- ordered W₀.₅Mo₀.₅Se₂ (P6̄m2), -1.2% biaxial strain in the (0001) plane: PBE+D3(BJ) lowest optical phonon at the zone centre (negative if imaginary) 29.47 cm⁻¹
- D022 Al₃Ti (I4/mmm), +0.75% biaxial strain in the (001) plane: EAM (force field) (remark: doubtful: it relaxed to a cell whose proportions differ from the given one's by over 8%) lowest optical phonon at the zone centre (negative if imaginary) 226.2 cm⁻¹
- tin sulfide SnS₂ (I4̄2d): DFT-PBEsol lowest optical phonon at the zone centre (negative if imaginary) 63.63 cm⁻¹, mean lattice thermal conductivity at 300 K 1.266 W/(m K), lattice thermal conductivity across the c axis at 300 K 0.998 W/(m K), lattice thermal conductivity along the c axis at 300 K 1.804 W/(m K), mean lattice thermal conductivity at 300 K with a single isotope of each element 1.279 W/(m K); vs expt.: SnS2 (P-3m1): thermal conductivity = 3.45 W/(m K) (nanostructure, 16 nm, in the basal plane, 295 K, microfabricated thermoelectric measurement platform)
- Nb-W-Mo-Ni compound NbWMoNi (F4̄3m): DFT-r2SCAN lowest optical phonon at the zone centre (negative if imaginary) 129.7 cm⁻¹
- TaNbC2 (P-3m1): DFT-PBEsol lowest optical phonon at the zone centre (negative if imaginary) 81.87 cm⁻¹, resistivity from phonons at 300 K (in the basal plane) 39.30 μΩ cm, resistivity from phonons at 300 K (along c) 22.25 μΩ cm, electron-phonon coupling constant λ 0.674, electrons' mean free path at 300 K 3.790 nm
- platinum germanide PtGe (P6₃/mmc), on the lattice of PtSn: DFT-PBEsol lowest optical phonon at the zone centre (negative if imaginary) -42.12 cm⁻¹
- zinc-blende ZnSe (F-43m), +2% biaxial strain in the (111) plane: DFT-PBE lowest optical phonon at the zone centre (negative if imaginary) 182.0 cm⁻¹
- silver vanadium selenide Ag₃VSe₄ (I4̄3m): DFT-PBEsol lowest optical phonon at the zone centre (negative if imaginary) -25.30 cm⁻¹
- AsB₂Sb (R3m), +4.5% biaxial strain in the (11-20) plane: DFT-PBEsol lowest optical phonon at the zone centre (negative if imaginary) 111.2 cm⁻¹, mean lattice thermal conductivity at 300 K 178.5 W/(m K), lattice thermal conductivity across the c axis at 300 K 212.9 W/(m K), lattice thermal conductivity along the c axis at 300 K 109.7 W/(m K), mean lattice thermal conductivity at 300 K with a single isotope of each element 221.7 W/(m K)
- Cd2MgS3 (I-4m2): DFT-PBEsol lowest optical phonon at the zone centre (negative if imaginary) 50.96 cm⁻¹, mean lattice thermal conductivity at 300 K 8.855 W/(m K), lattice thermal conductivity across the c axis at 300 K 9.712 W/(m K), mean lattice thermal conductivity at 300 K with a single isotope of each element 9.100 W/(m K)
- marcasite-type RuAs2 (Pnnm), -2.25% biaxial strain in the (100) plane: DFT-PBEsol lowest optical phonon at the zone centre (negative if imaginary) 127.7 cm⁻¹, mean lattice thermal conductivity at 300 K 39.29 W/(m K), mean lattice thermal conductivity at 300 K with a single isotope of each element 41.44 W/(m K); vs expt.: unstrained RuAs2 (Pnnm): thermal conductivity = 16 W/(m K) (polycrystal, 295 K, laser flash)
- NiRuCu2 (I4/mmm): MACE-MPA-0 (machine-learned potential) lowest optical phonon at the zone centre (negative if imaginary) 146.6 cm⁻¹
- lanthanum yttrium aluminum oxide LaYAl₂O₆ (P4/mmm): DFT-PBEsol lowest optical phonon at the zone centre (negative if imaginary) -159.2 cm⁻¹
- cesium lanthanum hafnium selenide CsLaHf₂Se₆ (P6̄m2): PET-OMat-S (machine-learned potential) lowest optical phonon at the zone centre (negative if imaginary) -97.42 cm⁻¹
- O₅SbTa (I4mm): MACE-MPA-0 (machine-learned potential) lowest optical phonon at the zone centre (negative if imaginary) -151.1 cm⁻¹
- hafnium molybdenum carbide HfMoC (P3m1): PET-MAD-S 1.6 (machine-learned potential) lowest optical phonon at the zone centre (negative if imaginary) 116.1 cm⁻¹
- hafnium nickel silicide HfNiSi (F4̄3m): PET-OMat-S (machine-learned potential) lowest optical phonon at the zone centre (negative if imaginary) 241.6 cm⁻¹, mean lattice thermal conductivity at 300 K 31.86 W/(m K), mean lattice thermal conductivity at 300 K with a single isotope of each element 32.47 W/(m K)
- RuNbCN (R3m): DFT-PBEsol lowest optical phonon at the zone centre (negative if imaginary) 187.3 cm⁻¹
- InGaN2 (P3m1), on the lattice of InAlN2: DFT-PBE lowest optical phonon at the zone centre (negative if imaginary) 101.7 cm⁻¹
- molybdenum zirconium titanium nitride Mo₂ZrTiN₄ (P4mm): DFT-PBEsol lowest optical phonon at the zone centre (negative if imaginary) -133.3 cm⁻¹
- AuPdSbSn (P3m1): SevenNet-l3i5 (machine-learned potential) lowest optical phonon at the zone centre (negative if imaginary) 39.14 cm⁻¹
- GeSi3 (P3m1): GFN1-xTB (tight binding) lowest optical phonon at the zone centre (negative if imaginary) 77.08 cm⁻¹
- Ti-Nb-Al compound TiNb₂Al (P4/mmm): PET-OMAD-S (machine-learned potential) lowest optical phonon at the zone centre (negative if imaginary) 139.1 cm⁻¹
- α-B (R-3m), at 5 GPa: DFT-PBEsol lowest optical phonon at the zone centre (negative if imaginary) 488.3 cm⁻¹, mean lattice thermal conductivity at 300 K 123.7 W/(m K), lattice thermal conductivity across the c axis at 300 K 95.98 W/(m K), lattice thermal conductivity along the c axis at 300 K 179.2 W/(m K), mean lattice thermal conductivity at 300 K with a single isotope of each element 145.1 W/(m K); vs expt.: B (phase not stated) at ambient pressure: thermal conductivity = 27 W/(m K) (300 K), thermal conductivity = 27 W/(m K) (crystalline), thermal conductivity = 27 W/(m K) (near room temperature)